Calculated properties

Formula, Space group, Theory, Incompressibility [GPa], experiment
Cu6Ga2TaTi3, Cm, PET-OMat-S (machine-learned potential), 125, -
Ba8IrAu2Zn, P2/m, r²SCAN, 18, -
BaNiO6Te, P312, r2SCAN+U, 106, -
Sc3Ga, P63/mmc, r²SCAN, 71, -
Au2NbTa2, I4/mmm, r²SCAN, 203, -
LiAg3HfSe4, P-43m, GGA-PBEsol, 35, -
ordered LaRuGe0.5Si0.5, P4mm, r²SCAN, 72, -
MgMnSc4, F-43m, r²SCAN, 51, -
AgGa2PdSr, P4/nmm, r²SCAN, 68, -
SrIn5, Cmmm, r²SCAN, 38, -
Ca2HgPd9, P4/mmm, r²SCAN, 122, -
Mg4NaO12V3, I-42d, r²SCAN, 118, -
MoNiPt6, C2/m, r²SCAN, 260, -
ordered Hg0.5Cd0.5S, P3m1, r2SCAN+rVV10, 62, -
CaSbSc, P4/nmm, r2SCAN+rVV10, 54, -
Al4Au3Ca2Zn, P-4m2, r²SCAN, 85, -
AlZn4, C2/m, GGA-PBEsol, 83, -
ordered SrMg1.5Zn0.5, R-3m, r²SCAN, 29, -
Co2Ge4O12Zr, P4/nbm, r2SCAN+U, 149, -
zircon-type CeO4V, -, "HSE06, Reuss's bound, as under hydrostatic pressure", 112, "bulk modulus 125 GPa (zircon, powder, 300 K, high-pressure synchrotron XRD)"
FLi, -, BLYP, 66, bulk modulus 66.5 GPa (ultrasonic)
AlAsNi4Pd, P4/mmm, r²SCAN, 186, -
AlBMg2O5, Pbam, r²SCAN, 182, -
AgAu3Ca4, Pmm2, r²SCAN, 49, -
BRh, P-6m2, r²SCAN, 284, -
ordered MgSn0.5Ge0.5P2, I-4, r²SCAN, 67, -
HfNb2, Fd-3m, r²SCAN, 151, -
Ge3PS4Sc8, R-3m, r²SCAN, 89, -
GaN2Ti3, P63/mmc, r²SCAN, 196, -
O9TlV3, C2/c, r²SCAN, 27, -
Ga9Sn6Ti20, P63/mcm, r²SCAN, 121, -
P3Sc2Y, P-3m1, r²SCAN, 97, -